{"compound": "AgTa3V2O13", "space_group": "#167", "method": "r²SCAN", "density [g/cm³]": 6.78, "energy above competing phases [meV/atom]": 67, "cohesive energy [eV/atom]": 6.46}
{"compound": "CrPa4O10", "space_group": "#2", "method": "r²SCAN", "states at the Fermi level [per eV per atom]": 0.34}
{"compound": "Cu2GaBSe4", "space_group": "#82", "method": "r²SCAN", "highest phonon frequency [cm-1]": 561, "highest longitudinal phonon frequency at gamma [cm-1]": 543, "mean phonon frequency [cm-1]": 206, "Debye temperature of the mean phonon frequency [K]": 395, "widest phonon gap [cm-1]": 244, "zero point energy [meV/atom]": 38.3}
{"compound": "WRu3Al2", "space_group": "P4/mmm", "system": "(110) surface, 8.5 Å film", "method": "HSE06", "density of states within about 0.2 eV of the Fermi level [states/eV per atom]": 0.421}
{"compound": "Na6InF12", "space_group": "#148", "method": "r²SCAN", "nearest neighbours (F–F) [Å]": 1.99, "nearest neighbours (In–F) [Å]": 2.07, "nearest neighbours (Na–F) [Å]": 2.23}
{"compound": "Pd2Si", "space_group": "#62", "method": "r²SCAN", "mean phonon frequency (Pd) [cm-1]": 138, "mean phonon frequency (Si) [cm-1]": 295}
{"compound": "Cs2SrPb2Se4", "space_group": "#12", "system": "-0.5% biaxial strain parallel to (001)", "method": "r²SCAN", "lowest optical phonon at the zone centre (negative if imaginary) [cm⁻¹]": 27.03, "mean electronic relative permittivity": 5.406, "long-wavelength refractive index (mean over directions)": 2.325}
{"compound": "ordered Sc3PSe1.5S0.5", "space_group": "#12", "method": "r²SCAN", "states at the Fermi level [per eV per atom]": 0.39}
{"compound": "Cu3FeS4", "space_group": "#121", "method": "GGA-PBEsol", "lattice constant a [Å]": 5.139, "lattice constant c [Å]": 10.15, "density [g/cm³]": 4.643, "mean distance to the nearest neighbour [Å]": 2.185, "lab value": "a = 5.26, c = 10.46 Å (powder X-ray diffraction); Cu3FeS4 (idaite): density = 4.2 g/cm³ (specific gravity)"}
{"compound": "TlSrNbS4", "space_group": "#11", "method": "HSE06", "calculated band gap [eV]": 2.97}
{"compound": "Ag5CuS3", "space_group": "#12", "method": "HSE06", "calculated least direct gap [eV]": 0.72, "calculated band gap with spin-orbit coupling [eV]": 0.59, "calculated least direct gap with spin-orbit coupling [eV]": 0.71}
{"compound": "La2Pt6Ge", "space_group": "#12", "method": "r²SCAN", "electrons per atom (filled shells, La 5d)": 2.1, "band centre from the Fermi level (filled shells, La 5d) [eV]": -3.47, "electrons per atom (filled shells, La 4f)": 0.2, "band centre from the Fermi level (filled shells, La 4f) [eV]": -2.66, "electrons per atom (filled shells, Pt 5d)": 9.0, "band centre from the Fermi level (filled shells, Pt 5d) [eV]": -3.39}
{"compound": "H2SO4", "space_group": "#15", "method": "r²SCAN+rVV10", "mean Bader charge (H) [e]": 0.68, "mean Bader charge (S) [e]": 4.07, "mean Bader charge (O) [e]": -1.36}
{"compound": "NaSb3O8", "space_group": "#14", "method": "r²SCAN", "density [g/cm³]": 6.01, "energy above competing phases [meV/atom]": 10, "cohesive energy [eV/atom]": 4.22}
{"compound": "Co3Ga2Al2", "space_group": "R-3m", "method": "r²SCAN", "calculated band gap once filled with H [eV]": 0.00}
{"compound": "Sc4TiNi5", "space_group": "#123", "method": "r²SCAN", "nearest neighbours (Ti–Ni) [Å]": 2.57, "nearest neighbours (Sc–Ni) [Å]": 2.70}
{"compound": "Ca2HfO4", "space_group": "#55", "method": "a hybrid's calculation of manganese's light (HSE06 ΔSCF on r²SCAN+U's structure, scaled to measurement)", "energy of Mn²⁺'s emission [eV]": 1.589}
{"compound": "IrMoO6", "space_group": "#14", "method": "r²SCAN", "states at Fermi level with spin-orbit coupling [per eV per atom]": 0.21}
{"compound": "BaNiPtIn2", "space_group": "#129", "method": "r²SCAN", "field gradient Vzz (Ba) [×10²¹ V/m²]": 2.49, "field gradient's asymmetry (Ba)": 0.00, "quadrupole coupling size (Ba) [MHz]": 14.2, "highest NQR line (Ba) [MHz]": 7.10, "field gradient Vzz (Ni) [×10²¹ V/m²]": 1.76, "field gradient's asymmetry (Ni)": 0.00}
{"compound": "CsFeP2O7", "space_group": "P21/c", "method": "r²SCAN+U", "volume [Å³/atom]": 14.3, "lab value": "volume = 14.09 Å³/atom (293 K, diffraction)"}
{"compound": "CrNbO5", "space_group": "#1", "method": "r²SCAN+U+rVV10", "formation energy [eV/atom]": -2.31}
{"compound": "Ta2NbWS8", "space_group": "#156", "system": "sulfur-site selenium (site 4 of 8), site fraction 1/32", "method": "HSE06", "remark": "doubtful: it includes the strain energy of another functional's geometry", "substitution energy [eV]": 0.19}
{"compound": "Cs4Co3F10", "space_group": "#2", "method": "r²SCAN+U", "mean Bader charge (Cs) [e]": 0.92, "mean Bader charge (Co) [e]": 1.51, "mean Bader charge (F) [e]": -0.82}
{"compound": "glassy In2O3-HfO2-ZrO2 (molar ratio 48.1:35.6:16.3)", "method": "r²SCAN+rVV10", "remark": "a learned potential made the glass", "harmonic heat capacity (100 K) [J/(g K)]": 0.151, "harmonic heat capacity (150 K) [J/(g K)]": 0.220, "harmonic heat capacity (200 K) [J/(g K)]": 0.273, "harmonic heat capacity (250 K) [J/(g K)]": 0.311, "harmonic heat capacity (300 K) [J/(g K)]": 0.339, "harmonic heat capacity (400 K) [J/(g K)]": 0.373}
{"compound": "Ta2Nb2CN3", "space_group": "P-3m1", "method": "r²SCAN", "density of states within about 0.2 eV of the Fermi level [states/eV per atom]": 0.369}
{"compound": "In2S3", "space_group": "#166", "method": "r²SCAN+rVV10", "exfoliation energy [meV/Å²]": 17.2}
{"compound": "CaCu3Ir4O12", "space_group": "#204", "system": "copper-site gallium, site fraction 1/6", "method": "r²SCAN", "lattice constant a [Å]": 7.439, "mean distance from the doped site to its 4 nearest neighbours [Å]": 1.916, "change in volume per atom [%]": -0.276}
{"compound": "Sr2MgGa3", "space_group": "Cm", "method": "MACE-MPA-0 (machine-learned potential)", "shear modulus (Hill average) [GPa]": 20.98, "Young's modulus (Hill average) [GPa]": 52.36, "Poisson's ratio (Hill average)": 0.248, "longitudinal speed of sound in a polycrystal [km/s]": 3.766, "transverse speed of sound in a polycrystal [km/s]": 2.181, "elastic Debye temperature [K]": 244.4}
{"compound": "C16H12N2NiO8S4", "space_group": "P-1", "method": "r²SCAN+rVV10", "mean Bader charge (N) [e]": -1.37, "mean Bader charge (H) [e]": 0.30, "mean Bader charge (Ni) [e]": 0.57, "mean Bader charge (C) [e]": 0.55, "mean Bader charge (O) [e]": -1.22, "mean Bader charge (S) [e]": -0.11}
{"compound": "PdGe3Te4", "space_group": "#44", "method": "r²SCAN+rVV10", "mean Bader charge (Pd) [e]": -0.09, "mean Bader charge (Ge) [e]": 0.38, "mean Bader charge (Te) [e]": -0.26}
{"compound": "SmPdAl", "space_group": "#62", "method": "r²SCAN", "bulk modulus [GPa]": 98}
{"compound": "CaCoGe2O6", "space_group": "#15", "system": "at a temperature of 300 K", "method": "r²SCAN+U", "median free path (heat carriers) [nm]": 24, "median speed (heat carriers) [km/s]": 3.1, "median lifetime (heat carriers) [ps]": 7.4}